First-principles data

Compound; Space group; Case; measured; Method; Remark; Result
RbTlSbF₅; Cm; -; -; r²SCAN+rVV10; -; "density 5.92 g cm⁻³; E_compound − E_competing phases 19 meV per atom; cohesive energy Ec 3.85 eV atom⁻¹"
wurtzite ZnO; P63mc; +1.6% biaxial strain in the (0001) plane; "unstrained ZnO (P63mc): thermal conductivity = 54 W/(m K) (single crystal, along c, 300 K); unstrained ZnO (wurtzite, P63mc): thermal conductivity = 0.54 W/(cm K) (approximate value), thermal conductivity = 60 W/(m K) (in the basal plane)"; PBEsol; -; "lowest zone-center optical phonon frequency (negative if imaginary) 92.94 cm-1; mean phonon thermal conductivity κph at a temperature of 300 K 46.12 W/(m·K); κL (⊥ c, 300 K) 45.44 W/(m·K); lattice thermal conductivity κL along c at 300 K 47.48 W/(m·K); directionally averaged lattice thermal conductivity at 300 K without isotope scattering 50.55 W/(m·K)"
zinc blende AlAs; F-43m; -; highest zone-centre phonon = 363 cm⁻¹ (zinc blende, Raman); PBE; without LO-TO splitting; ω_max(Γ) 346 cm-1
KMgP; P4/nmm; -; -; r²SCAN+rVV10; -; "pressure coefficient of the mean refractive index -3.37 10⁻³ per GPa; highest photoelastic stress coefficient 15.3 per TPa; largest longitudinal-mode acousto-optic figure of merit 6.09 10⁻¹⁵ s³/kg; Brillouin figure (n⁷p²/ρv)_max 43.0 10⁻⁹ m² s/kg"
rock-salt CsF; Fm-3m; -; formation enthalpy = -553.4 kJ/mol (298.15 K, evaluated thermochemical data); PBE; -; formation energy -2.63 eV atom⁻¹
Na₃Li₅Fe₄O₁₂; C2/m; -; -; r²SCAN+U; -; "density 3.83 g cm⁻³; E_compound − E_competing phases 1 meV per atom"
Cs₂CaMgBi₂; Pccm; -; -; r²SCAN+rVV10; -; "density 5.06 g cm⁻³; E_compound − E_competing phases 6 meV per atom; cohesive energy Ec 2.56 eV atom⁻¹"
CsOs₃O₉; P6/mmm; wavelength: 633, thickness: 10; -; r2SCAN; -; "CIELAB b* 44; C* 63; flat-surface absorptance averaged over the solar spectrum 31 %; luminous transmittance in daylight (10 nm film) 94 %; width of the photon-energy interval showing hyperbolic behaviour 0.00 eV; polarization-dependent reflectance difference (633 nm) 0 points"
tetragonal MoB; -; -; bulk modulus = 311 GPa (powder, angle-dispersive X-ray diffraction in a diamond anvil cell); PBEsol; -; compression modulus 329 GPa
cubic K₃Bi; -; -; -; GLLB-SC; -; harmonic average of the effective mass of holes over crystal directions 0.588 m_e
Ca₂HgAs₂; Cmc2₁; -; -; HSE06; -; magnetic moment 0.00 μ_B/atom
Sr₂OF₂; P-3m1; -; -; r2SCAN; -; magnetic moment 0.00 μ_B/atom
Ga₅N₂P₂As; R3m; -2% uniaxial strain along [0001]; -; PBE; -; "DOS near EF (about ±0.2 eV) 0.065 states/eV per atom; strain-induced change in total energy 4.016 meV per atom; axial stress under uniaxial loading (tensile positive) -3.569 GPa"
Rb₂Cr₃S₄; Cm; -; -; r²SCAN+rVV10; the magnetic order is undecided; magnetic moment 0.00 μ_B/atom
ThSn₂O₄; I4/mmm; -; -; vdW-DF-cx; -; "density 7.76 g cm⁻³; E_compound − E_competing phases 46 meV per atom"
B1 NaCl; -; +0.75% biaxial strain in the (001) plane; -; SevenNet-0+D3(BJ) (machine-learned potential); -; lowest zone-center optical phonon frequency (negative if imaginary) 161.4 cm-1
Rb₂NiAs₂; Cmcm; -; -; HSE06; -; calculated minimum direct band gap 2.00 eV
VTaC₂; R-3m; -; -; PBE; -; formation energy -0.54 eV atom⁻¹
SrRh₃Sb₂; P6/mmm; -; -; the learned potential PET-MAD, at its own relaxed structure and not DFT's; -; "MLIP-relaxed volume 20.52 A^3/atom; E_f (MLIP energies, MLIP-relaxed geometries) -0.641 eV atom⁻¹; MLIP energy above competing phases (MLIP-relaxed structures) 21 meV per atom"
Cs₂Sn₂S₅; P-43m; -; -; HSE06; -; calculated minimum direct band gap 3.14 eV
D022 TaAl₃; -; at 6 GPa; -; rev-vdW-DF2; -; DOS near EF (about ±0.2 eV) 0.144 states/eV per atom
BN; -; Si substituting for B in a sheet, 1 in 16; -; PBEsol; -; substitution energy E_sub 3.07 eV
rock salt CsI; -; -; CsI (phase not stated): band gap = 6.2 eV (Tl-activated, approximate); r²SCAN+D3(BJ); -; calculated band gap 4.60 eV
GdRh₃B₂; P6/mmm; -; volume = 13.11 Å³/atom (diffraction); PBE; -; volume per atom 13.4 A^3/atom